formula	unit-cell volume (experimental) [Å³]
Pr (P63/mmc, 4 atoms per cell, 293 K)	138
PbTe (Fm-3m, 8 atoms per cell, single crystal, single-crystal X-ray diffraction)	268
Na2S5 (Pnma, Z = 4, diffraction)	649
ErNiAl (P-62m, Z = 3, polycrystal, powder X-ray diffraction)	160
LuS (Fm-3m, Z = 4, diffraction)	151
LiB3O5 (Pna21, 36 atoms per cell, 98 K, diffraction)	327
Rh2Y (C15 Cu2Mg type, Fd-3m, 24 atoms per cell)	420
FeBiO3 (R3c, hexagonal axes, 30 atoms per cell, 10 K, diffraction)	372
BiC2ON9H6S (P-1, 40 atoms per cell, 298 K, diffraction)	471
RhSe (NiAs type, P63/mmc, 4 atoms per cell, 298 K)	63
Nb2SnC (211 MAX phase, P63/mmc, Z = 2)	126
TiCrP (P-62m, Z = 3, diffraction)	117